[DFT-r2SCAN] LuMgAl (space group Imma): N(E_F) divided by the mean N(E) on the fuller side = 1.09, average electronic DOS on the fuller side of E_F = 0.58 per eV per atom
[r²SCAN+rVV10] Na3Cu3Se2S (space group #63): density ρ = 4.42 g cm⁻³, energy relative to competing phases = 30 meV atom⁻¹, cohesive energy per atom = 3.44 eV/atom
[DFT-PBE] K3ZnH5 (space group #140): atomic volume = 17.9 Å^3/atom; vs expt.: volume = 17.83 Å³/atom (diffraction)
[r²SCAN+rVV10, averaged at 300 K] NbHTe2 (space group #160): avg. m_h* = 0.61 m_e
[r²SCAN+rVV10] NaBP2O7 (space group Aem2): density ρ = 2.19 g cm⁻³, energy relative to competing phases = 49 meV atom⁻¹, cohesive energy per atom = 5.57 eV/atom
[PET-OMat-S (machine-learned potential)] ZrTaN2 (space group #187) (remark: without LO-TO splitting): maximum zone-center phonon frequency (no LO-TO splitting) = 644 1/cm
[DFT-PBEsol] YOsBeH6 (space group #216): frequency of the lowest-lying optic mode at the zone centre = 161 1/cm, highest zone-centre vibrational wavenumber excluding the longitudinal-optical (LO) shift = 1858 1/cm, ν(H) for oscillation in unison with its own images = 1084 1/cm
[r²SCAN+U] TlNiO3 (space group #146): maximum local moment m_max = 1.53 μB, saturation magnetization = 0.21 T, lowest energy among non-FM spin configurations, referenced to FM = 21 meV per magnetic atom
[DFT-PBE] fluorite-type SrCl2 (space group #225), -3% uniaxial strain along [111]: atomic volume = 29.2 Å^3/atom; vs expt.: unstrained SrCl2 (Fm-3m): volume = 28.23 Å³/atom (diffraction)
[DFT-PBEsol] cubic BAs (space group #216), +1% biaxial strain in the (001) plane: direction-averaged hole mass m_h (harmonic mean) = 0.223 m_e, Hill shear modulus = 125.1 GPa, VRH-averaged elastic modulus E = 285.5 GPa, elastic strain energy = 2.532 meV atom⁻¹, mean in-plane stress σ_∥ (positive = tensile) = 3.002 GPa; vs expt.: unstrained BAs (cubic, F-43m): Young's modulus = 388 GPa (single crystal); unstrained BAs (zinc blende, F-43m): shear modulus = 128 GPa (single crystal, from measured elastic constants)
[DFT-PBE] alpha-quartz SiO2 (space group P3221): theoretical band gap = 5.67 eV; vs expt.: band gap = 9.0 eV (quartz, approximate)
[r²SCAN+U] MoO(PO4) (space group #85) (remark: the magnetic order is undecided): net magnetic moment μ = 0.14 μ_B/atom
[DFT-PBEsol] LaVGe3 (space group #194): density of states within about 0.2 eV of the Fermi energy = 0.493 states/eV per atom
[r²SCAN+rVV10, harmonic] Pb2Bi2HgTe5 (space group #164): softest optical mode frequency at the Γ point (r2SCAN, negative for an unstable mode) = 23 1/cm, r2SCAN frequency of the highest-lying Γ phonon before the LO-TO correction = 138 1/cm, lowest r2SCAN vibrational frequency among modes that double the unit cell (negative for an imaginary mode) = 9 1/cm, max. imag. phonon freq. (r2SCAN, listed as negative, 0 if none) = 0 1/cm, highest frequency in the r²SCAN phonon dispersion = 140 1/cm, phonon DOS centroid (r2SCAN) = 71 1/cm
[PBEsol, fully quasi-harmonic] NaZnSb (space group #129): full-QHA α_V/3 at 300 K (PBEsol) = 30.5 ×10⁻⁶ K⁻¹; vs expt.: linear thermal expansion coefficient = 31.9 10⁻⁶/K (tetragonal PbClF (Cu2Sb) type, 298 to 868 K, high-temperature synchrotron powder XRD)
[PBEsol, for the best-conducting or the mean polarisation] KThSe4 (space group #65), wavelength: 633, thickness: 10: lowest plasmon energy ħω_p (highest-conductivity or averaged polarization) = 13.36 eV, photon energy for an interband contribution of 1 to the imaginary permittivity (light polarized along the best-conducting direction or polarization-averaged) = 1.38 eV
[rev-vdW-DF2] cuprite Cu2O, -0.5% biaxial strain in the (001) plane: CBM effective mass = 0.94 m_e; vs expt.: unstrained Cu2O (Pn-3m): electron mass = 0.96 m_e
[PBEsol+DMFT at 600 K] Na2CuNiO4 (space group #12), double counting: following, kelvin: 600: relative spectral weight of the magnetic ions at the poorer edge of that gap = 6 %
[DFT-r2SCAN] BaLaFe2ON3 (space group C2/m): maximum local moment m_max = 3.06 μB, saturation magnetization = 0.00 T, lowest energy among non-FM spin configurations, referenced to FM = -337 meV per magnetic atom
[r²SCAN+D4] P4S10 (space group #146): density ρ = 1.75 g cm⁻³, energy relative to competing phases = 28 meV atom⁻¹; vs expt.: P4S10 (P4S10, P-1): density = 2.09 g/cm³
[DFT-r2SCAN] U3Rh3Ga8 (space group #44): density ρ = 10.44 g cm⁻³, energy relative to competing phases = 48 meV atom⁻¹, cohesive energy per atom = 4.51 eV/atom, total density of states (TDOS) at E_F = 0.64 per eV per atom
[PBE+D3(BJ)] Sb2SeSTe (space group #10), two-dimensional (2D) nanosheet, 2 layers: energy of cleavage = 0.39 J m-2
[DFT-r2SCAN] KMnCl3 (space group #62): atomic volume = 24.4 Å^3/atom
[DFT-HSE06] BiCmCl6 (space group #147): theoretical E_g^dir = 4.76 eV
[DFT-r2SCAN] RbCr2OS2 (space group #51): density ρ = 3.97 g cm⁻³, energy relative to competing phases = 15 meV atom⁻¹, cohesive energy per atom = 4.22 eV/atom, total density of states (TDOS) at E_F = 0.28 per eV per atom
[r²SCAN+rVV10] SrIn2P2 (space group #194): density ρ = 4.83 g cm⁻³, energy relative to competing phases = -72 meV atom⁻¹, cohesive energy per atom = 3.65 eV/atom
[DFT (LDA)] LaIn2 (space group P63/mmc), on the lattice of SrIn2: density of states within about 0.2 eV of the Fermi energy = 0.627 states/eV per atom
[DFT-r2SCAN] Ni2Co3O8 (space group #166): density ρ = 5.50 g cm⁻³, energy relative to competing phases = 63 meV atom⁻¹, cohesive energy per atom = 4.67 eV/atom, total density of states (TDOS) at E_F = 0.20 per eV per atom
[r²SCAN, of the electrons alone, at long wavelengths] LiScS2 (space group #156): refractive index = 2.327, birefringence magnitude = 0.421
[DFT-r2SCAN] BaSrPdF6 (space group #41): atomic volume = 16.9 Å^3/atom
[DFT-PBEsol] CsCl-type CsBr (space group #221): Poisson's ratio from the Hill-averaged bulk and shear moduli = 0.250, speed of sound (longitudinal, polycrystalline) = 2.487 km/s, polycrystalline shear wave velocity = 1.435 km/s, Debye temperature from elastic wave velocities = 140.7 K; vs expt.: Poisson's ratio = 0.266 (CsCl structure, polycrystal, 298 K, Voigt-Reuss-Hill average of single-crystal constants, from single-crystal elastic constants), longitudinal speed of sound = 2.478 km/s (CsCl type, single crystal, 298 K, Hill average of single-crystal constants, ultrasonic pulse), transverse speed of sound = 1.408 km/s (CsCl type, single crystal, 298 K, Hill average of single-crystal constants, ultrasonic pulse), Debye temperature = 123 K (CsCl structure, 298 K, from Debye-Waller factors, X-ray/neutron diffraction or Mossbauer)
[DFT-PBEsol] SrCu2Se2 (space group I4/mmm): density ρ = 6.361 g cm⁻³, avg. NN distance r_NN = 2.630 angstrom, unit-cell parameter a = 3.879 angstrom, c = 12.93 angstrom, avg. NN distance at the Sr site (8 neighbors) = 3.218 angstrom